Calculated properties

MACE-MPA-0 (machine-learned potential) run on orthorhombic RhNi3 (Pmmn, orthorhombic) finished: cell volume per atom = 11.9 A^3/atom
SOGGA run on tetragonal MgMnP (P4/nmm, tetragonal) finished: cell volume per atom = 14.0 A^3/atom
DFT-LDA run on CrFeCoPb (F-43m) finished: cell volume per atom = 13.0 A^3/atom
MACE-MPA-0 (machine-learned potential) run on tetragonal MgZn8 (I4/mmm, tetragonal) finished: cell volume per atom = 15.6 A^3/atom
r2SCAN meta-GGA run on RbPuF6 (R-3) finished: cell volume per atom = 17.0 A^3/atom
r2SCAN meta-GGA run on monoclinic Pd4Cu3In2 (C2/m, monoclinic) finished: cell volume per atom = 14.9 A^3/atom
r2SCAN+D3(BJ) run on Sc2Ga2AlN5 (R3m) finished: cell volume per atom = 9.8 A^3/atom
DFT (PBEsol) run on ZrW2TaSi4 (C2/m) finished: cell volume per atom = 15.5 A^3/atom
r2SCAN+rVV10 run on monoclinic AsSe6IF6 (P2/c, monoclinic) finished: cell volume per atom = 22.0 A^3/atom [observed: volume 22.54 Å³/atom (diffraction)]
PET-OMat-S+D3(BJ) (machine-learned potential) run on rhombohedral ordered In0.75Al0.25As (R3m, rhombohedral), uniaxial strain ε = +2.4% along [11-20] finished: cell volume per atom = 27.3 A^3/atom
r2SCAN+rVV10 run on orthorhombic ZnSiAsP (I2_12_12_1, orthorhombic) finished: cell volume per atom = 20.0 A^3/atom
PET-MAD-S 1.6 (machine-learned potential) run on tetragonal WAu4 (I4/m, tetragonal), uniaxial strain ε = -1% along [100] finished: cell volume per atom = 17.1 A^3/atom